When unstrained NaF (Fm-3m) is measured, the band gap is 11.5 eV. According to GW (G₀W₀@PBE), rock-salt sodium fluoride (+1% equibiaxial strain in (001)) has a computed direct gap Eg,dir of 10.46 eV.